84.4GeO₂·10.4Ga₂O₃·5.2Ta₂O₅ glass was studied in r²SCAN+rVV10 (remark: a learned potential made the glass), where its density equals 4.22 g/cm³.
Within r²SCAN+rVV10 with HSE06 band edges, Fm-3m ThN(100) on Fm-3m CaO(100) (remark: this method failed a lab check: a barrier's change between two metals on one substrate) is found to have a barrier height Φ_Bn of 1.03 eV and a barrier height Φ_Bp of 4.28 eV.
Within r²SCAN, BaB4S7 (Pmn21) is found to have a compression modulus of 70 GPa.
Within r²SCAN+rVV10, Ge₃₁Se₆₉ glass (remark: a learned potential made the glass; this method failed its lab check; its conductivities tend to be low) is found to have a thermal conductivity (Allen-Feldman, 300 K) of 0.153 W/m·K and a thermal diffusivity (300 K) of 0.121 mm²/s.
Within r²SCAN+rVV10, La₂SbN (P4/nmm) is found to have a N NQCC (absolute value) of 0.653 MHz and a highest pure quadrupole resonance frequency of nitrogen of 0.490 MHz.
Cu on Sn's site in Cu2CdSnS4 (Pmn21) (in the growth that favours it most) was studied in r²SCAN with HSE06 band edges, where its formation energy ΔE_f with the Fermi level at the center of the bandgap equals 1.38 eV.
Within HSE, OsKF₈ (P4/nmm) is found to have a theoretical electronic band gap of 2.87 eV.
Within r²SCAN+U, NiGeB₂O₆ (R-3) is found to have a distance to the convex hull of 0.0 meV atom⁻¹ and a density of 4.82 g/cm³.
ReAgRbBr₆ (P-31c) was studied in r²SCAN+rVV10, where its average Rb Bader charge equals 0.86 e, its average Ag Bader charge equals 0.54 e, its average Re Bader charge equals 1.51 e and its average Br Bader charge equals -0.48 e.
Experimentally, FePbO3 (charge-ordered orthorhombic perovskite superstructure, Cmcm) has an ordered moment of 3.8 μB (for Fe, 2 K, neutron powder diffraction). FePbO₃ (Pm-3m) was studied in r²SCAN, where its density of states within about 0.2 eV of the Fermi energy equals 0.163 states/eV per atom, its spin polarisation near the Fermi level equals 32.32 % and its maximum spin magnetic moment on a single atom equals 3.309 Bohr magnetons.
an AgCd₂GaS₄ (100)/CaAgAs (10-10) heterostructure was studied in r²SCAN+rVV10 with HSE06 band edges, where its VBO (film − the substrate) equals -1.53 eV.
YGa2 on Cd2SeTe(001) was studied in r²SCAN with HSE06 band edges (remark: this method failed its lab check), where its barrier height Φ_Bn equals -0.04 eV and its barrier height Φ_Bp equals 1.13 eV.
Sr₅Si₂N₆ (C2/c) (300 K) was studied in r²SCAN, where its Λ_median of heat-carrying phonons equals 5.3 nm, its median v_g of heat-carrying phonons equals 1.9 km/s and its κ-weighted median phonon relaxation time equals 3.2 ps.
NaK₃Rb₂Br₆ (C2/m) was studied in HSE, where its theoretical electronic band gap equals 5.48 eV.
Within r²SCAN, ordered SrPd₂In₁.₅Ga₀.₅ (P-4m2) is found to have a theoretical electronic band gap of 0.00 eV.
La vacancy in La2Ti2SiO9 (C2/m) (site 4i at 0.11 0 0.69) was studied in DD-RSH-CAM, where its charge-state transition level (+2/+1) referenced to the VBM equals 2.32 eV, its charge-state transition level (+2/+1) under the CBM equals 3.22 eV, its charge-state transition level (+1/0) referenced to the VBM equals 2.33 eV, its donor ionization energy (+1/0) equals 3.21 eV, its acceptor ionization energy (0/−1) equals 2.43 eV and its charge-state transition level (0/−1) under the CBM equals 3.10 eV.
Within r²SCAN, Rh₃GeB (P4/mbm) is found to have a C_abs/V of a small sphere in water (400–700 nm) of 13 μm²/μm³ and a C_abs/V of a small sphere in water (700–1350 nm) of 3.4 μm²/μm³.
Within r²SCAN, Sn₃Ca₅Sr₂N₂ (Cmmm) is found to have a mean atomic volume of 25.7 Å³ per atom.
Within r²SCAN, a random alloy of TiCu0.5Ir0.5Si (Pnma) is found to have a formation energy from the elements of -0.82 eV/atom.
AuAlS2 (P63/mmc) was studied in mBEEF, where its formation energy from the elements equals -0.84 eV/atom.
TiMnLi₄O₆ (C2) was studied in HSE, where its theoretical electronic band gap equals 4.07 eV.
Within r²SCAN+rVV10 and r²SCAN, ordered Mg₀.₂₅Cd₀.₇₅Te (P-43m) (remark: signs depend on the cell's orientation) is found to have a piezoelectric constant e14 of 0.11 C/m2.
Within r²SCAN+rVV10, InSbTe₃ (P2₁/m) is found to have a formation energy from the elements of -0.23 eV/atom.
Mg_Al in ordered CuAlTe₀.₅S₁.₅ (C2) (at the defect's most favorable μ limit) was studied in r²SCAN with HSE06 band edges, where its formation energy ΔE_f with the Fermi level at the center of the bandgap equals 0.44 eV.
Within r²SCAN, Sc₄MnLiS₈ (Cm) is found to have an electron effective mass along a direction 12° from [100] of 0.68 mₑ, an effective mass of electrons at an angle of 12° to the normal of the ab plane of 1.3 mₑ and an electron effective mass along [010] of 7.2 mₑ.
Within r²SCAN, the (40-1) Cs₄Al₂O₆ surface (C2/m) is found to have a surface energy per unit area of 0.50 J/m².
C₁₂H₁₀Br₆CuN₂O₂ (P2₁/c) was studied in r²SCAN+rVV10, where its average N Bader charge equals -1.16 e, its average H Bader charge equals 0.30 e, its average Cu Bader charge equals 1.11 e, its average C Bader charge equals 0.10 e, its average O Bader charge equals -1.23 e and its average Br Bader charge equals -0.09 e.
ZnAuSr₂ (Amm2) was studied in r²SCAN+rVV10, where its net magnetization equals 0.00 Bohr magnetons per atom.
a LaLuO₃ (001)/Rh₂S₃ (001) heterostructure was studied in r²SCAN+rVV10 with HSE06 band edges, where its VBO (film − the substrate) equals -1.91 eV and its CBO (film − the substrate) equals 3.50 eV.
MoBi₄TeO₁₂ (P2₁) was studied in r²SCAN, at 0 K, by one route, where its P_s equals 40.7 μC cm⁻².
Within r²SCAN+U, NiPdB₂O₆ (R-3) (remark: without LO-TO splitting) is found to have a highest-frequency Γ mode without LO–TO splitting of 1281 cm-1.
C₁₂H₁₂S₄ (P2₁/c) (at 2 GPa) was studied in r²SCAN+D4, where its orientationally averaged effective hole mass (harmonic average) equals 0.704 mₑ.